When Sn3S4 (C2/m) (300 K) is calculated with r2SCAN+rVV10, the frequency below which heat is carried in 100 nm grains (50%) is 58 cm-1 and the frequency below which heat is carried in 100 nm grains (90%) is 186 cm-1.
When CrRh4Pt4 (I4/mmm) is calculated with r2SCAN meta-GGA, the sizes of spin moments (with spin-orbit coupling, Cr) is 2.62 μB, the sizes of spin moments (with spin-orbit coupling, Rh) is 0.51 μB, the sizes of spin moments (with spin-orbit coupling, Pt) is 0.15 μB and the net spin moment (with spin-orbit coupling) is 0.21 μB per formula unit.
We ran DFT (PBEsol) on La4Se3S3 (Pm) (1 + 1 superlattice) and found that its formation energy is -2.05 eV per atom.
We ran r2SCAN+rVV10 with HSE06 band edges on Se on the Bi site in Ca2Bi2Se5 (P-3m1) (remark: further charges may be stable) and found that its transition level above valence band (+1/-1) is 0.58 eV and its transition level below conduction band (+1/-1) is 0.87 eV.
We ran r2SCAN meta-GGA on Pt5ZnSi (P4/mmm) and found that its bulk modulus is 227 GPa.
We ran r2SCAN meta-GGA on MgCu2SnSeTe3 (Cm) and found that its lowest optical phonon at the zone centre (negative if imaginary) is 50.73 cm⁻¹.
When YSeI (Pmmn) ((001)-plane biaxial strain: -3%, cell clamped out of plane) is calculated with r2SCAN+D3(BJ), the lowest optical phonon at the zone centre (negative if imaginary) is 40.48 cm⁻¹.
When LaPd4Sb2 (P42/mnm) is calculated with r2SCAN meta-GGA, the mean Bader basin volume (La) is 21.9 Å³, the mean Bader basin volume (Pd) is 18.3 Å³ and the mean Bader basin volume (Sb) is 22.3 Å³.
When MgO(100) [Fm-3m] on top of K3P(0001) [P63/mmc] is calculated with r2SCAN+rVV10, the work of separation is 0.254 J/m² and the shortest distance across is 2.87 Å.
When PbMg2ZnSeTe3 (Amm2) (on the lattice of HgMg2ZnSeTe3) is calculated with PET-MAD-S 1.6 (machine-learned potential), the lowest optical phonon at the zone centre (negative if imaginary) is 16.71 cm⁻¹.
When interstitial Y in X2-Y2SiO5 (C2/c) is calculated with r2SCAN with HSE06 band edges (remark: further charges may be stable), the unpaired electrons (charge +3) is 0.00, the unpaired electrons (charge +2) is 1 and the unpaired electrons (charge +1) is 0.00.
When K2TcOCl5 (Pnma) is calculated with r2SCAN+rVV10 shifted to the HSE06 gap, the theoretical onset above band gap is 0.03 eV, the onset of direct absorption at 10 per μm is 3.68 eV, the direct absorption at 589 nm is 0.00 per μm and the efficiency of an ideal solar cell 0.5 μm thick by direct absorption is 10.9 %.
When Cs2TcH9 (P-62m) is calculated with r2SCAN meta-GGA, the mean Bader basin volume (Cs) is 40.7 Å³, the mean Bader basin volume (Tc) is 12.8 Å³ and the mean Bader basin volume (H) is 10.0 Å³.
We ran r2SCAN meta-GGA on YRh (Cmcm) and found that its unscreened plasma energy of free electrons is 2.24 eV, its least unscreened plasma energy over polarisations is 1.80 eV, its lowest plasmon is 10.17 eV, its plasmonic quality −ε1/ε2 at 633 nm is 0.02, its sunlight absorbed by an opaque piece is 41 % and its daylight through a 10 nm film is 18 %.
We ran DFT (PBEsol) on TaNi6In (P4/mmm) and found that its bulk modulus is 208 GPa.
When Nb4ZnSnC2 (P-6m2) is calculated with r2SCAN meta-GGA, the plasma frequency is 3.92 eV, the rms Fermi velocity is 4.21 ×10⁵ m/s, the resistivity times mean free path is 14.6 ×10⁻¹⁶ Ω m², the lowest plasma frequency is 3.22 eV, the highest plasma frequency is 4.23 eV and the resistivity times mean free path along best axis is 13.5 ×10⁻¹⁶ Ω m².
When YAl2BO6 (P21/c) is calculated with an estimate of Ce³⁺'s light (PBEsol ΔSCF and a learned potential's force constants), the estimated Stokes shift of Ce³⁺ is 0.74 eV and the estimated width of each of Ce³⁺'s two emission bands at 300 K is 341 meV.
We ran r2SCAN+rVV10 on BaAg2GeTe4 (I222) and found that its mean Bader charge (Ag) is 0.14 e, its mean Bader charge (Ba) is 1.43 e, its mean Bader charge (Ge) is 0.46 e and its mean Bader charge (Te) is -0.54 e.
When PuBr2Cl5 (C2/m) is calculated with r2SCAN+rVV10, the theoretical least direct gap is 0.34 eV and the theoretical band gap with spin-orbit coupling is 0.27 eV.
We ran r2SCAN meta-GGA on MAX-phase Mn2GaC and found that its unscreened plasma energy of free electrons is 2.62 eV, its least unscreened plasma energy over polarisations is 2.13 eV, its lowest plasmon is 13.41 eV, its sunlight absorbed by an opaque piece is 46 %, its daylight through a 10 nm film is 18 % and its width of hyperbolic range is 0.00 eV.
In the lab, Y5Sn3 (P63/mcm) shows a volume of 28.03 Å³/atom (diffraction). We ran PET-OMat (a learned potential that was trained on PBE), at its own relaxed structure and not DFT's on Y5Sn3 (P63/mcm) and found that its volume is 28.6 Å³ per atom.
We ran r2SCAN meta-GGA on Ta3SiN4 (Pm-3m) (remark: metallic, and in good metals electrons carry most of the heat) and found that its bulk over shear modulus is 3.42, its longitudinal sound speed is 5.78 km/s, its transverse sound speed is 2.65 km/s, its mean sound speed is 2.98 km/s, its Debye temperature is 405 K and its minimum lattice thermal conductivity is 1.3 W/(m K).
We ran r2SCAN+rVV10 with HSE06 band edges on S on Cl's site in antifluorite K2PtCl6 (Fm-3m) and found that its emission width at 300 K (hole capture at charge -1) is 0.40 eV.
When a (001) slab of Ca2SbF (Cmce) (terminated by a half layer of Ca over F) is calculated with r2SCAN+rVV10, the surface energy is 0.97 J/m².
We ran r2SCAN+rVV10 on TiW (I41/amd) and found that its density of states within about 0.4 eV of the Fermi level is 1.338 states/eV per atom.
When a Ni atom occupying a Nb lattice site in InNbO4 (C2/m) is calculated with r2SCAN with HSE06 band edges (remark: further charges may be stable), the transition level above valence band (-2/-3) is 3.40 eV and the transition level below conduction band (-2/-3) is 1.66 eV.
We ran r2SCAN+rVV10 on PbBiS2F (P4/nmm) and found that its field gradient Vzz (F) is 0.70 ×10²¹ V/m² and its field gradient's asymmetry (F) is 0.00.
When Ba2SrMoO6 (P21/c) is calculated with a learned potential, at 300 K with vibrations, on a structure that the potential relaxed and DFT didn't, the volume at 300 K with vibrations by a learned potential is 15.63 Å³ per atom.
We ran r2SCAN+U on Ba2FeScO5 (Cmc21) and found that its nearest neighbours (Fe–O) is 1.84 Å, its nearest neighbours (Sc–O) is 1.95 Å and its nearest neighbours (Ba–O) is 2.66 Å.
We ran r2SCAN+rVV10 on C32H28N6NiO4 (P-1) and found that its distance to the next valence band of its spin is 0.51 eV and its distance to the valence top of the other spin is 0.52 eV.
We ran r2SCAN+rVV10 with HSE06 band edges on N on Se's site in Ag2CdSiSe3S (Cm) (site 4b at 0.12 0.22 0.72, in the growth that favours it most) and found that its formation energy with Fermi level at valence band top (charge 0) is 3.25 eV and its formation energy with Fermi level at valence band top (charge -1) is 3.39 eV.
We ran r2SCAN+rVV10 on Ta9NbSeS3 (P4mm) and found that its volume is 17.4 Å³ per atom.